r²SCAN with HSE06 band edges gives an O vacancy in LaSb5O12 (No. 166) (18h site at (0.13, 0.87, 0.72), under the most favorable growth conditions for the defect) (remark: further charges may be stable) a defect formation energy E^f for a mid-gap Fermi level of 1.41 eV.

hybrid DFT (HSE06) predicts that Pb2MgReO6 (Fm-3m) has a calculated band gap in one spin channel of 2.98 eV.

hybrid DFT (HSE06) gives Si 2p3/2 in hexagonal tungsten disilicide (No. 180) a binding energy relative to the valence band maximum of 100.37 eV.

r²SCAN with spin–orbit coupling gives sillimanite (Al2SiO5) (No. 62) a VB spin splitting of 0.00 meV, a valence-band linear Rashba/Dresselhaus spin-splitting coefficient of 0.00 eV Å, a spin splitting Δ_CB of 0.00 meV and a linear spin-splitting coefficient of the conduction band of 0.00 eV Å.

r²SCAN+rVV10 gives HfP2O6F2 (No. 164) an effective mass of holes in the a–b plane of 1.6 mₑ.

hybrid DFT (HSE06) gives the H interstitial in low-temperature monoclinic bismuth phosphate a transition level (+/−) above E_v of 4.44 eV and a transition level (+/−) below E_c of 0.89 eV.

DFT (r2SCAN) gives Sr4Pt3Zn (No. 25) a second-order elastic constant C44 of 23.5 GPa, a second-order elastic constant C55 of 22.2 GPa and a second-order elastic constant C66 of 27.2 GPa.

r²SCAN+rVV10 predicts that CsCe2S6 (Immm) has a site-projected magnetic moment of Ce of 0.54 μ_B.

r²SCAN shifted to the HSE06 gap gives CsRb2Al3F12 (No. 166) a direct absorption onset at α = 1 μm⁻¹ of 8.68 eV, a calculated energy difference ΔE (absorption onset minus band gap) of 0.07 eV, a direct absorption onset at α = 10 μm⁻¹ of 10.42 eV, a 589 nm absorption coefficient due to k-conserving transitions of 0.00 per μm and an ideal solar cell efficiency for a 0.5 μm thick absorber with direct absorption only of 0.0 %.

DFT (r2SCAN) predicts that NdB4 (P4/mbm) has an Im ε_inter at ħω = 3 eV of 7.7 and an Im ε_inter at ħω = 5 eV of 9.2.

r²SCAN+rVV10 predicts that Tl3U2NpTe6 (No. 12) has an energy above the convex hull of 0.0 meV/atom, a cohesive energy of the solid of 4.15 eV per atom, a crystallographic density D_x of 8.13 g/cc and a SOC-corrected formation energy of -0.813 eV per atom.

r²SCAN with spin–orbit coupling predicts that AgZn2BO4 (No. 121) (remark: The undoped crystal's own electrons and holes change the coefficient by 10 μV/K or more up to 10¹⁹ per cm³ at 900 K, and the second set's often at heavier doping and lower temperature too. Those values hang on the gap, and on giving electrons and holes the same relaxation time. r2SCAN usually makes a gap too narrow. HSE06 gives these bands a gap of 2.09 eV) has a thermoelectric power of the undoped crystal parallel to the a axis at 600 K of -406 uV/K, a thermoelectric power of the undoped crystal parallel to the a axis at 900 K of -268 uV/K, a thermoelectric power of the undoped crystal parallel to the c axis at 600 K of -733 uV/K and a thermoelectric power of the undoped crystal parallel to the c axis at 900 K of -499 uV/K.

DFT (r2SCAN) predicts that RhIr5 (Cmmm) has a shortest Ir–Ir bond length of 2.69 Å and a nearest-neighbour bond length d(Rh–Ir) of 2.71 Å.

DFT (r2SCAN) gives ZrRuAl2 (No. 123) a Zr 4d partial density of states at the Fermi level per eV per Zr atom of 1.43, a Ru 4d partial density of states at the Fermi level per eV per Ru atom of 0.71 and an Al 3p partial density of states at the Fermi level per eV per Al atom of 0.21.

r²SCAN with HSE06 band edges predicts that the H interstitial in ScIn(BO3)2 (No. 148) (optimal growth conditions for forming the defect) has an E_form at the VBM (q = +1) of -1.72 eV and an E_form at the VBM (q = -1) of 6.41 eV.

DFT-PBEsol gives a neutral native Cu interstitial in CuMn5S8 (No. 216) (28-atom supercell, referenced to the pure elements) an E_f of 1.34 eV.

r²SCAN+rVV10 predicts that a monoclinic TaSb2(10-1)/monoclinic NbSb2(10-1) stack, coincidence cell 3 has an interface separation energy of 2.25 J/m2, a minimum distance across the interface d_min of 2.90 Å and a contact potential V_c of 0.0140 eV.

hybrid DFT (HSE06) gives Pd8Sn3 (No. 12) ([100] axis strained by +4.5%, remaining dimensions unchanged) (remark: doubtful: the average over energy may be far from the value at the Fermi level itself, and can even change the other way) a density of states within about 0.4 eV of the Fermi energy of 0.318 states/eV per atom.

optB88-vdW predicts that A15 Nb3Ir has a lattice constant a of 5.163 Å. In experiments on it, a = 5.135 Å (experimental value quoted from ICSD 640833).

hybrid DFT (HSE06) predicts that Ba2OsBiO6 (No. 148) (uniaxial [1-100] strain of +0.75%) (remark: not the ground state) has a lowest Γ-point phonon frequency excluding acoustic modes (imaginary reported as negative) of 49.67 cm⁻¹.

DFT (r2SCAN) predicts that ZrCuSiAs-type LaZnAsO (remark: without LO-TO splitting) has a highest phonon wavenumber at q = 0 (without LO–TO splitting) of 428 cm⁻¹.

DFT (r2SCAN) gives Ti3TaN4 (No. 221) an E_form of -1.73 eV per atom.

r²SCAN+DMFT at 600 K with a fixed double counting, paramagnetic gives Tm4Mn4Sn7 (No. 139) (remark: 4f levels left out; 4f moments left out) a DMFT-calculated electronic gap of the paramagnet of 0.0 eV, a largest DMFT instantaneous on-site magnetic moment (z component) of 3.45 μ_B and a largest long-time local moment (z component, paramagnetic DMFT) of 3.22 μ_B.

r²SCAN+rVV10 gives a random alloy of GeSe0.5S1.5 (Fdd2) a mixing energy per atom (ΔE_mix) of 2.8 meV/atom, a ΔH_mix/[x(1 − x)] of 0.022 eV per shared site, a crystallographic density D_x of 3.37 g/cc and an excess volume relative to Vegard's law of 0.0 %.

r²SCAN+rVV10 gives BaCa2P2 (P-3m1) (at 600 K) an ω at 50% κ_ph accumulation of 47 cm⁻¹ and an ω at 90% κ_ph accumulation of 188 cm⁻¹.

DFT (r2SCAN) predicts that CaRhSb2 (No. 129) has a site-projected magnetic moment of Rh of 0.26 μ_B.

DFT (r2SCAN) predicts that Ba2Pt7Al12 (P-6) (remark: metallic, and in good metals electrons carry most of the heat) has a ratio of bulk modulus to shear modulus of 2.60, a longitudinal sound velocity of 4.48 km/s, a v_t of 2.26 km/s, an average sound velocity of 2.53 km/s, a T_D of 288 K and an amorphous limit of the lattice thermal conductivity of 0.73 W m⁻¹ K⁻¹.

CCSD(T) embedded in RPA+ gives B migration by the interstitial mechanism in Ge (diamond-cubic, charge +1) (remark: The program warned of gap_may_close) an E_mig for diffusion in three dimensions of 0.45 eV.

r²SCAN+rVV10 predicts that K4P3 (Cmcm) has a visible transmittance T_vis at a film thickness of 10 nm of 84 %, a hyperbolic spectral bandwidth Δ(ħω) of 0.72 eV and a ⟨ε_2^inter⟩ (800–2500 nm) of 0.42.

DFT (r2SCAN) gives LaIn3 (Pm-3m) a second-order elastic constant C11 of 90.4 GPa, a second-order elastic constant C12 of 37.3 GPa and a second-order elastic constant C44 of 31.5 GPa.

DFT (r2SCAN) predicts that Hf2Ir2Sn (No. 127) has a hyperbolic spectral bandwidth Δ(ħω) of 0.00 eV and a ⟨ε_2^inter⟩ (800–2500 nm) of 52.

HSE06 with spin–orbit coupling predicts that p-type carriers in SrAl2SiO3N2 (No. 19) (remark: The holes are so heavy that they may hop rather than move in bands, which the calculation assumes) has a S (900 K, doping 1e+18 cm⁻³) of 802 uV/K, a S (900 K, doping 1e+19 cm⁻³) of 604 uV/K, a S (900 K, doping 1e+20 cm⁻³) of 405 uV/K and a S (900 K, doping 1e+21 cm⁻³) of 207 uV/K.